According to Hartree-Fock, the strontium zinc phosphide SrZn₂P₂ [I4/mmm] has a theoretical minimum direct band gap of 6.817 eV. In experiments on SrZn2P2 (P-3m1), the smallest direct gap is 1.89 eV (powder, diffuse reflectance).
According to DFT-r2SCAN, PbSrTeO₆ [P312] has a theoretical minimum direct band gap of 2.406 eV.
At the QSGW level, ScOF (scandium oxyfluoride) [Pmmn] shows a theoretical minimum direct band gap of 8.912 eV.
According to HLE17, zinc-blende AlP [F-43m] (+1.2% uniaxial strain along [111]) has a theoretical minimum direct band gap of 3.793 eV. Measurements on unstrained AlP (zincblende, F-43m) find a smallest direct gap of 3.62 eV (300 K, excitonic gap, photoluminescence).
At the DFT (LDA) level, PdK₂F₃Br [Amm2] shows a theoretical minimum direct band gap of 0.908 eV.
According to M06-2X, PdSe₂Br₆ [P1̄] (at p = 3 GPa) has a theoretical minimum direct band gap of 4.664 eV.
According to HISS, MgSnF₆ (magnesium hexafluorostannate) [R3̄] has a theoretical minimum direct band gap of 9.103 eV.
At the AK13 level, BeSe (beryllium selenide) [P4/nmm] (-0.5% axial strain in the [100] direction) shows a theoretical minimum direct band gap of 4.058 eV. In experiments on unstrained BeSe (zincblende, F-43m), the smallest direct gap is 5.5 eV (direct gap at zone centre).
According to HISS+SOC, ordered Sr₀.₅Ca₀.₅I₂ [P2/m] (+2% isotropic strain within the (100) plane) has a theoretical minimum direct band gap of 4.785 eV.
According to r²SCAN0, A-lanthanum oxide (+1.5% axial strain in the [11̄00] direction) has a theoretical minimum direct band gap of 6.496 eV, an E_strain of 1.004 meV/atom and a σ (uniaxial, tension positive) of 1.389 GPa. As measured, La2O3 (C-form, Ia-3) has an optical gap of 5.6 eV (film, onset of strong absorption, UV absorption edge).
At the DFT-HSE06 level, CdSiN2 [I-42d] (at 15 GPa) shows a theoretical minimum direct band gap of 4.083 eV.
At the DFT-HSE06 level, the (100) surface of In3Al2P4As [C2] (13.6 Å film) shows a theoretical minimum direct band gap of 1.260 eV.
According to HISS, the sodium cesium niobium oxide Na₂CsNbO₄ [I4̄2m] has a theoretical minimum direct band gap of 6.282 eV.
At the TASK level, K2CaMgP2 [P-4m2] shows a theoretical minimum direct band gap of 3.661 eV.
According to DFT (LDA), ordered Mg₀.₅Zn₀.₅O [P4/mmm] (uniaxial strain ∥ [110]: +1%, transverse dimensions constant) has a theoretical minimum direct band gap of 3.052 eV. When Mg0.5Zn0.5O (alloy, P63mc) is measured, the band gap is 4.5 eV (film).
According to DD-PBE0+SOC, Ca3SeTe2 [Immm] has a theoretical minimum direct band gap of 3.087 eV.